Calculated properties

## BiZnCl5 (C2/c)
r2SCAN+rVV10 results
energy above hull (E_hull): 59 meV per atom
cohesive energy (E_coh): 2.80 eV per atom
mass per unit volume: 3.66 g cm⁻³
E_form (SOC): -1.190 eV per atom

## Ag2InAsS4 (P1)
r2SCAN results
remark: signs depend on the cell's orientation
electro-optical coefficient r33: -1.97 pm/V
electro-optical coefficient r52: -1.95 pm/V
electro-optical coefficient r42: 1.93 pm/V
electro-optical coefficient r23: 1.39 pm/V
electro-optical coefficient r62: 1.35 pm/V
electro-optical coefficient r63: -1.31 pm/V

## C12H11NO7 (P-1)
r2SCAN+rVV10 results
energy above hull (E_hull): 378 meV per atom
cohesive energy (E_coh): 4.92 eV per atom
mass per unit volume: 1.59 g cm⁻³

## YFePdSi2 (I-4m2, no. 119)
r2SCAN results
largest sphere-integrated spin magnetisation: 2.30 μ_B

## PbSrTi2O6 (P4/mmm, no. 123), at 4 GPa
r2SCAN results
a: 3.899 Å
unit-cell edge length c: 7.805 Å
mass per unit volume: 6.808 g cm⁻³
average nearest-neighbor distance ⟨d_NN⟩: 2.107 Å
shortest center-to-vertex distance in the O coordination polyhedron: 1.939 Å
maximum first-shell bond length around oxygen: 1.963 Å

## AuCrSe2 (R-3m)
r2SCAN results
chromium electric field gradient (V_zz): 1.43 ×10²¹ V/m²
Cr-site field-gradient asymmetry parameter: 0.00
Cr NQCC (absolute value): 5.17 MHz
max. NQR freq. (Cr): 2.59 MHz
selenium electric field gradient (V_zz): 12.3 ×10²¹ V/m²
Se-site field-gradient asymmetry parameter: 0.00

## Ba12In3O4 (Im-3, no. 204)
r2SCAN+rVV10 results
mass per unit volume: 5.19 g cm⁻³
formation energy with respect to competing phases: 20 meV per atom
cohesive energy (E_coh): 3.84 eV per atom
total DOS at the Fermi energy: 0.55 per eV per atom

## NiNbP2 (P63/mmc, no. 194)
r2SCAN results
volume: 14.0 A^3/atom
observed: NiNbP2 (Pnma): volume = 13.78 Å³/atom (diffraction)

## La2MnO2Se2 (Cmc21, no. 36)
r2SCAN results
mean La Bader volume: 19.9 Å3
mean Mn Bader volume: 13.6 Å3
mean O Bader volume: 13.3 Å3
mean Se Bader volume: 32.8 Å3

## SrCa3Hf4O12 (Pm, no. 6)
r2SCAN results
modulus of rigidity: 99.1 GPa
Young's modulus of elasticity: 249 GPa
Poisson's ratio: 0.25
mass per unit volume: 7.14 g cm⁻³
hydrostatic bulk modulus: 168 GPa
elastic anisotropy index Aᵁ: 0.06

## YRhO3 (Pnma, no. 62), T = 600 K
r2SCAN results
cubic anharmonic force as a percentage of the harmonic force at classical thermal displacements: 21
percent 4-phonon contribution to τ⁻¹ of heat-carrying phonons: 30
percentage contribution of tunneling to thermal conductivity: 24

## Ce4TiO4S4 (C2/m)
r2SCAN results
ρλ along the worst axis: 582 ×10⁻¹⁶ Ω m²

## SrZnAsH (P3m1, no. 156)
HSE06 results
highest Γ-point phonon frequency of the simulation cell: 1200 cm⁻¹

## VGeBi (I4mm, no. 107)
LDA results
density of states within about 0.2 eV of the Fermi energy: 0.807 states/eV per atom
average band velocity magnitude at E_F: 3.866 10⁵ m/s

## Sr2ZrIrO6 (Fm-3m, no. 225)
r2SCAN results
Zr 4d orbital occupancy per atom: 2.0
DOS-weighted average of E − E_F over occupied Zr 4d states: -4.94 eV
Ir 5d orbital occupancy per atom: 6.6
DOS-weighted average of E − E_F over occupied Ir 5d states: -3.79 eV
O 2p orbital occupancy per atom: 5.1
DOS-weighted average of E − E_F over occupied O 2p states: -4.19 eV

## Ag3P (Pm-3m, no. 221)
WC results
electron effective mass: 0.28 mₑ